Computed values

r2SCAN+rVV10 run on Ag₂SbTe₅ (P-1, triclinic) finished: atomic volume = 28.9 Å^3/atom
r2SCAN+D3(BJ) run on CBrN (Pmmn, orthorhombic) finished: atomic volume = 21.8 Å^3/atom
r2SCAN+U run on KMo₂(P₂O₇)₂ (P-1, triclinic) finished: atomic volume = 13.5 Å^3/atom
r²SCAN run on HfZr₂MoN₄ (I4/mmm, tetragonal) finished: atomic volume = 11.5 Å^3/atom
r²SCAN run on Fr₂NaAcF₆ (Fm-3m, cubic) finished: atomic volume = 21.1 Å^3/atom
r2SCAN+rVV10 run on K₂NaCu₂Cl₆ (C2/m, monoclinic) finished: atomic volume = 25.8 Å^3/atom
r²SCAN run on CaAu₂Zn₂In (P-3m1, trigonal) finished: atomic volume = 20.0 Å^3/atom
r2SCAN+rVV10 run on BaTeF₆ (P2₁, monoclinic) finished: atomic volume = 14.9 Å^3/atom [measured: BaTeF6 (Fdd2): volume 16.11 Å³/atom (diffraction)]
r²SCAN run on Sn₂HfSiO₈ (Imm2, orthorhombic) finished: atomic volume = 11.1 Å^3/atom
GGA-PBEsol run on Au₅NiAs (P4/mmm, tetragonal) finished: atomic volume = 17.3 Å^3/atom
rVV10 run on C₆H₅N₃OS (P2₁, monoclinic), under an applied pressure of 2 GPa finished: atomic volume = 9.4 Å^3/atom [measured: C6H5N3OS (P21) at ambient pressure: volume 10.86 Å³/atom (diffraction)]
r²SCAN run on La6CuAu (I4/mmm) finished: atomic volume = 31.9 Å^3/atom
r²SCAN run on BiPdSbO₆ (P-31c, trigonal) finished: atomic volume = 13.2 Å^3/atom
r2SCAN+U run on KCr₃O₈ (C2/m, monoclinic) finished: atomic volume = 14.8 Å^3/atom [measured: volume 14.89 Å³/atom (diffraction)]
r2SCAN+rVV10 run on AgInTe₂ (Pna2₁, orthorhombic) finished: atomic volume = 33.5 Å^3/atom [measured: AgInTe2 (I-42d): volume 33.02 Å³/atom (diffraction)]
r²SCAN run on YNi₂In (Pmma, orthorhombic) finished: atomic volume = 17.6 Å^3/atom
HSE06+D3(BJ) run on Ba₂GeI₆ (R-3m, rhombohedral) finished: atomic volume = 43.1 Å^3/atom
PET-MAD-S 1.6 (machine-learned potential) run on NaLiGeTeO₆ (R3, rhombohedral), (0001) in-plane biaxial strain of +1% finished: atomic volume = 11.8 Å^3/atom
GGA-PBEsol run on AgCd₂GaS₄ (I-42m, tetragonal) finished: atomic volume = 22.9 Å^3/atom [measured: AgCd2GaS4 (Pmn21): volume 23.30 Å³/atom (293 K, diffraction)]
optB88-vdW run on rutile GeO₂, (110) in-plane biaxial strain of -2.25% finished: atomic volume = 9.6 Å^3/atom [measured: unstrained GeO2 (P42/mnm): volume 9.23 Å³/atom (diffraction)]
r2SCAN+rVV10 run on C₆H₁₂N₆O₁₀Zn (P-1, triclinic) finished: atomic volume = 9.0 Å^3/atom [measured: volume 9.57 Å³/atom (220 K, diffraction)]
r²SCAN run on ZrNF (R-3m) finished: atomic volume = 13.6 Å^3/atom
r²SCAN run on CrFeRh2 (I4/mmm) finished: atomic volume = 13.2 Å^3/atom
r²SCAN run on LaIn(PO₄)₂ (P-3, trigonal) finished: atomic volume = 13.0 Å^3/atom
r2SCAN+rVV10 run on C₁₃H₁₅NO₆ (P2₁, monoclinic) finished: atomic volume = 8.4 Å^3/atom
r²SCAN run on IrAl₂ (Fm-3m, cubic) finished: atomic volume = 16.7 Å^3/atom
r²SCAN run on Hg5Cd2Te7 (R-3m) finished: atomic volume = 28.3 Å^3/atom
r²SCAN run on YVSi (Pnma, orthorhombic) finished: atomic volume = 19.6 Å^3/atom
BEEF-vdW run on Co3S4 (Fd-3m) finished: atomic volume = 15.1 Å^3/atom [measured: volume 14.91 Å³/atom (diffraction)]
r²SCAN run on NbRh₅Pt₆ (Immm, orthorhombic) finished: atomic volume = 14.8 Å^3/atom
r²SCAN run on Mg₁₄BiSb (P-6m2, hexagonal) finished: atomic volume = 23.0 Å^3/atom
r²SCAN run on Zr₄CoAu (P4/mmm, tetragonal) finished: atomic volume = 19.9 Å^3/atom